Formula & Space group & Method & Remark & Result & lab value \\
\hline
Cr$_7$Tc & R$\bar{3}$m & DFT-r2SCAN & - & maximum on-site magnetic moment 2.31 Bohr magnetons; saturation magnetization 0.00 T; Fermi-level spin polarization magnitude 0.00 %; energy of the lowest non-ferromagnetic order relative to the ferromagnetic state -233 meV per magnetic atom & - \\
CrMo$_2$V & P4/nmm & DFT-r2SCAN & - & maximum on-site magnetic moment 2.41 Bohr magnetons; saturation magnetization 0.00 T; Fermi-level spin polarization magnitude 0.00 %; energy of the lowest non-ferromagnetic order relative to the ferromagnetic state -126 meV per magnetic atom & - \\
Gd$_2$La$_6$O$_{11}$ & Pm & DFT-r2SCAN & - & maximum on-site magnetic moment 6.88 Bohr magnetons; saturation magnetization 0.00 T; energy of the lowest non-ferromagnetic order relative to the ferromagnetic state -18 meV per magnetic atom & - \\
B$_4$CoLi$_2$MnO$_{12}$V$_2$ & P2 & DFT-r2SCAN & - & maximum on-site magnetic moment 4.12 Bohr magnetons; saturation magnetization 0.00 T; energy of the lowest non-ferromagnetic order relative to the ferromagnetic state -20 meV per magnetic atom & - \\
C$_4$CoV$_4$ & I4/mmm & DFT-r2SCAN & - & maximum on-site magnetic moment 1.27 Bohr magnetons; saturation magnetization 0.19 T; Fermi-level spin polarization magnitude 10 %; energy of the lowest non-ferromagnetic order relative to the ferromagnetic state 10.7 meV per magnetic atom & - \\
Mn$_2$Si & Fm$\bar{3}$m & DFT-r2SCAN & - & maximum on-site magnetic moment 3.79 Bohr magnetons; saturation magnetization 0.00 T & - \\
B20 FeGe & - & DFT-PBEsol & - & maximum on-site magnetic moment 1.09 Bohr magnetons; saturation magnetization 0.49 T; Fermi-level spin polarization magnitude 82 %; energy of the lowest non-ferromagnetic order relative to the ferromagnetic state 24 meV per magnetic atom & ordered moment = 1 μB (for Fe), saturation moment per atom = 0.5 μB (B20, bulk, field-saturated helimagnet) \\
CaTi2VN4 & P2/c & DFT-r2SCAN & - & maximum on-site magnetic moment 1.42 Bohr magnetons; saturation magnetization 0.00 T; Fermi-level spin polarization magnitude 0.00 %; energy of the lowest non-ferromagnetic order relative to the ferromagnetic state -223 meV per magnetic atom & - \\
Li$_2$MnS$_4$Si & I$\bar{4}$ & DFT-HSE06 & - & maximum on-site magnetic moment 4.32 Bohr magnetons; saturation magnetization 0.00 T; energy of the lowest non-ferromagnetic order relative to the ferromagnetic state -3 meV per magnetic atom & - \\
Ga2TiO2 & C2221 & DFT-r2SCAN & the magnetic order is undecided & maximum on-site magnetic moment 0.50 Bohr magnetons; saturation magnetization 0.02 T; Fermi-level spin polarization magnitude 18 %; energy of the lowest non-ferromagnetic order relative to the ferromagnetic state 0.0 meV per magnetic atom & - \\
Fe$_2$NbSb & P3m1 & r²SCAN+rVV10 & the magnetic order is undecided & maximum on-site magnetic moment 2.85 Bohr magnetons; saturation magnetization 0.49 T; Fermi-level spin polarization magnitude 63 %; energy of the lowest non-ferromagnetic order relative to the ferromagnetic state 0.0 meV per magnetic atom & - \\
BiF$_6$Ru & R$\bar{3}$ & DFT-r2SCAN & the magnetic order is undecided & maximum on-site magnetic moment 0.66 Bohr magnetons; saturation magnetization 0.00 T; energy of the lowest non-ferromagnetic order relative to the ferromagnetic state 0.0 meV per magnetic atom & - \\
CaCr$_2$Mg$_{28}$O$_{32}$Sn & Fmm2 & DFT-HSE06 & the magnetic order is undecided & maximum on-site magnetic moment 3.10 Bohr magnetons; saturation magnetization 0.15 T; energy of the lowest non-ferromagnetic order relative to the ferromagnetic state 1 meV per magnetic atom & - \\
Co$_4$Ni & P6$_3$/mmc & DFT-r2SCAN & - & maximum on-site magnetic moment 1.95 Bohr magnetons; saturation magnetization 1.73 T; Fermi-level spin polarization magnitude 67 %; energy of the lowest non-ferromagnetic order relative to the ferromagnetic state 66 meV per magnetic atom & Ni0.2Co0.8 (alloy, hcp, P63/mmc): saturation magnetisation = 1.635 T \\
Se$_2$V & F$\bar{4}$3m & r²SCAN+rVV10 & - & maximum on-site magnetic moment 1.30 Bohr magnetons; saturation magnetization 0.21 T; Fermi-level spin polarization magnitude 75 %; energy of the lowest non-ferromagnetic order relative to the ferromagnetic state 6.8 meV per magnetic atom & - \\
FeBeAl & C2 & DFT-r2SCAN & - & maximum on-site magnetic moment 2.01 Bohr magnetons; saturation magnetization 0.00 T; Fermi-level spin polarization magnitude 0.00 % & - \\
AsB$_4$C$_4$Ca$_3$Fe$_2$P & Aea2 & DFT-PBEsol & the magnetic order is undecided & maximum on-site magnetic moment 0.45 Bohr magnetons; saturation magnetization 0.00 T; Fermi-level spin polarization magnitude 0.00 %; energy of the lowest non-ferromagnetic order relative to the ferromagnetic state -4 meV per magnetic atom & - \\
BaSrCrRuO6 & P63mc & DFT-r2SCAN & - & maximum on-site magnetic moment 2.06 Bohr magnetons; saturation magnetization 0.00 T; energy of the lowest non-ferromagnetic order relative to the ferromagnetic state -373 meV per magnetic atom & - \\
CaMn3Si2 & P6/mmm & DFT-r2SCAN & - & maximum on-site magnetic moment 3.14 Bohr magnetons; saturation magnetization 0.00 T; Fermi-level spin polarization magnitude 0.00 %; energy of the lowest non-ferromagnetic order relative to the ferromagnetic state -103 meV per magnetic atom & - \\
Cl$_6$Cu$_2$Re & P$\bar{3}$ & DFT-r2SCAN & - & maximum on-site magnetic moment 1.72 Bohr magnetons; saturation magnetization 0.00 T; energy of the lowest non-ferromagnetic order relative to the ferromagnetic state -24 meV per magnetic atom & - \\
GaMoO$_3$ & C2/c & r²SCAN+U & - & maximum on-site magnetic moment 1.76 Bohr magnetons; saturation magnetization 0.00 T & - \\
FeSbSn$_2$ & I4$_1$/acd & DFT-r2SCAN & - & maximum on-site magnetic moment 2.52 Bohr magnetons; saturation magnetization 0.00 T; Fermi-level spin polarization magnitude 0.00 %; energy of the lowest non-ferromagnetic order relative to the ferromagnetic state -26 meV per magnetic atom & - \\
Co$_2$O$_6$Sr$_3$ & R$\bar{3}$c & r²SCAN+U & - & maximum on-site magnetic moment 2.95 Bohr magnetons; saturation magnetization 0.00 T; energy of the lowest non-ferromagnetic order relative to the ferromagnetic state -1 meV per magnetic atom & saturation moment per atom = 0.4091 μB (powder, in a saturating field, SQUID magnetometry) \\
CoPSc$_2$ & Amm2 & DFT-r2SCAN & - & maximum on-site magnetic moment 1.21 Bohr magnetons; saturation magnetization 0.00 T; Fermi-level spin polarization magnitude 0.00 %; energy of the lowest non-ferromagnetic order relative to the ferromagnetic state -16 meV per magnetic atom & - \\